According to r²SCAN, Li3Y3VS8 (space group R-3m) has a hole mass (in the ab plane) of 18 m_e and a hole mass (along c) of 24 m_e.

At the r²SCAN level, Gd(SeO4)Cl (space group C2/m) shows an energy of formation of -1.89 eV/atom.

According to GGA-PBEsol, Mg4GaSn (space group P4/mmm) has a lowest optical phonon at the zone centre (negative if imaginary) of 90.22 cm⁻¹, a resistivity from phonons at 300 K (in the basal plane) of 14.49 μΩ cm, a resistivity from phonons at 300 K (along c) of 16.58 μΩ cm, an electron-phonon coupling constant λ of 0.298 and an electrons' mean free path at 300 K of 12.97 nm.

According to HSE, C5H5CdIN6O (space group P21/c) has a theoretical band gap of 3.38 eV.

According to r²SCAN, Ti3Ni2Si3 (space group Cmcm) has a mean Bader basin volume (Ti) of 10.6 Å³, a mean Bader basin volume (Ni) of 14.0 Å³ and a mean Bader basin volume (Si) of 16.1 Å³.

At the r²SCAN+rVV10 level, 121Sb Mössbauer spectroscopy of Y3Bi2Sb (space group P-3m1) shows an isomer shift against InSb (Sb) of 1.51 mm/s, a quadrupole coupling (Sb) of 0.23 mm/s, a field gradient Vzz (Sb) of -0.53 ×10²¹ V/m² and a field gradient's asymmetry (Sb) of 0.00.

According to HSE, TiVO4 (space group Pmn21) has an electronic permittivity of 5.39, a refractive index of 2.32, a birefringence of 0.143, a reflectance below the gap of 0.158 and an electronic polarisability of 9.61 Å³ per formula unit.

At the r²SCAN level, LiGdO2 (space group Pnma) shows a largest spin moment within a sphere of 6.83 μB and a best other order less best altermagnet of -2.2 meV per magnetic atom.

At the r²SCAN level, CaYCuS3 (space group Pnma) shows an energy above hull of 20 meV/atom, a cohesive energy of 5.04 eV/atom and a density of 3.75 g/cm³.

At the r²SCAN on a learned potential's paths level, Mg vacancy diffusion in low-pressure Mg3BN3 (ion charge: 2, path: the easiest that leads in all three directions) shows a migration barrier in all three directions of 3.06 eV.

Experiment gives CuS (Cmcm) a volume of 16.71 Å³/atom (8 K, diffraction). At the r²SCAN level, low-temperature covellite (CuS) shows a volume of 16.8 Å³/atom.

At the r²SCAN level, Ca2Au15Sn2 (space group R-3m) shows a states at Fermi level with spin-orbit coupling of 0.35 per eV per atom.

According to HSE, LaAuS (space group R-3m) has a theoretical band gap of 0.00 eV.

At the r²SCAN level, Rb4RuH6 (space group R-3c) shows an electron mass (in the ab plane) of 0.62 m_e and an electron mass (along c) of 0.46 m_e.

According to r²SCAN, La6Fe2Zn (space group Immm) has an electrons per atom (filled shells, Zn 3d) of 9.9 and a band centre from the Fermi level (filled shells, Zn 3d) of -7.05 eV.

At the r²SCAN+rVV10 with HSE06 band edges level, AlGaAs2(112) [zincblende (110)]/LaSeF(10-10) shows a valence offset (film less substrate) of 1.19 eV and a conduction offset (film less substrate) of 0.488 eV.

At the r²SCAN level, a CrTaF6(1 1 2) slab (space group I4/mmm) (a half-occupied layer of F termination above F, from the bulk band edges) shows a surface electron affinity of 3.55 eV.

According to r²SCAN, Ca4Ag5Au2 (space group P2/m) has a width of hyperbolic range of 0.00 eV and a mean interband ε2 from 800 to 2500 nm of 24.

At the HSE06 + SOC level, ordered GeSe0.2S0.8 (space group C2/m) shows a undoped Seebeck coefficient with scattering by density of states (300 K) of 245 μV/K, a undoped Seebeck coefficient with scattering by density of states (600 K) of 156 μV/K and a undoped Seebeck coefficient with scattering by density of states (900 K) of 124 μV/K.

At the r²SCAN level, Sc7In (space group Fm-3m) shows a permittivity at 633 nm (ε1) of -6.7 and a permittivity at 633 nm (ε2) of 11.

At the r²SCAN+rVV10 level, amorphous Zr0.5Ti0.33W0.17O2.17 (remark: a learned potential made the glass) shows a Cahill-Pohl minimum thermal conductivity at 300 K of 0.99 W/(m K), a Cahill-Pohl minimum thermal conductivity at high temperature of 1.1 W/(m K), a longitudinal speed of sound of 5.31 km/s and a transverse speed of sound of 2.80 km/s.

At the r²SCAN + SOC level, VMnPd6 (space group P4/mmm) shows a magnetic anisotropy constant of 0.12 MJ/m³ and a magnetic anisotropy energy of 0.044 meV per magnetic atom.

At the r²SCAN level, Ra2Ge (space group Pnma) shows a net moment of 0.00 μB/atom.

According to r²SCAN, CaYSn6 (space group P4/mmm) has a states at the Fermi level of 0.39 per eV per atom.